First-principles data

| Formula | Space group | System | Method | Remark | Result | measured |
|---|---|---|---|---|---|---|
| Sc4Ru2Sn5 | P2/m | - | DFT-r2SCAN | - | C11 151 GPa; C12 42.1 GPa; C13 55.4 GPa; C22 141 GPa; C23 55.7 GPa; C33 146 GPa | - |
| wurtzite cadmium selenide | - | +1.5% uniaxial deformation along [11-20] | DFT-r2SCAN | - | mean atomic volume 29.0 Å³ per atom | unstrained CdSe (P63mc): volume 28.05 Å³/atom (diffraction) |
| ZrSnSi2O8 | I-4 | +3% (001) biaxial strain, out-of-plane dimension fixed | MS-B86bl | doubtful | m_h* (harmonic average over directions) 1.643 m_0 | - |
| Y4Bi3Te | I4/mmm | - | r2SCAN, from the Fermi surface | - | average plasma frequency 3.32 eV | - |
| RhVTe4 | Cm | - | r2SCAN+rVV10 | - | mean atomic volume 25.1 Å³ per atom | - |
| ZnP | P-1 | - | DFT-r2SCAN | - | electronic density of states at the Fermi level N(E_F) 0.012 per eV per atom | - |
| V3Mo3Sn2 | R32 | (1,1) superlattice | DFT-PBEsol | - | compression modulus 209 GPa | - |
| YCoNiSi2 | I-4m2 | - | DFT-r2SCAN | - | principal EFG component V_zz at the Ni site -2.15 ×10²¹ V/m²; electric field gradient asymmetry η at the nickel nucleus 0.00; unsigned quadrupole coupling constant (QCC) of Ni 8.41 MHz; maximum nickel nuclear quadrupole resonance (NQR) frequency 4.21 MHz; principal EFG component V_zz at the Si site 2.23 ×10²¹ V/m²; electric field gradient asymmetry η at the silicon nucleus 0.19 | - |
| BiIrTe6 | R-3 | - | DFT-r2SCAN | - | elastic shear modulus 16 GPa; elastic modulus 40 GPa | - |
| SrPtIn | P2_1/m | - | DFT-r2SCAN | - | average Bader volume of Sr 18.8 Å^3; average Bader volume of Pt 31.5 Å^3; average Bader volume of In 23.2 Å^3 | - |
| EuBiO2F | P2_1/m | - | r2SCAN+U | - | average spin moment m_s per Eu site including the moments it induces 6.82 Bohr magnetons | - |
| MoNbCN | P2_1/m | - | optB88-vdW | - | DOS near E_F (about ±0.2 eV) 0.430 states/eV per atom | - |
| chalcopyrite zinc tin phosphide | - | - | DFT-r2SCAN | - | 1D u_rms(Zn) at 0 K 0.047 Å; 1D u_rms(Sn) at 0 K 0.037 Å; 1D u_rms(P) at 0 K 0.048 Å | - |
| CsCeAuSe3 | Cmcm | - | r2SCAN+rVV10 | - | ΔE_hull 0.0 meV per atom; cohesion energy 4.26 eV/atom; crystal density 6.55 g/cm^3; formation energy with SOC -1.421 eV/atom | - |
| Y3ZnGe2 | Pnma | - | DFT-r2SCAN | - | minimum Zn–Ge interatomic distance 2.54 Å; minimum Y–Zn interatomic distance 2.85 Å; minimum Y–Ge interatomic distance 2.93 Å | - |
| cubic K2O(110)/TiO2(110) [P4_2/mnm] | - | - | r2SCAN+rVV10 with HSE06 band edges | - | valence band step from TiO2 to K2O 1.55 eV; conduction band step from TiO2 to K2O 1.39 eV | - |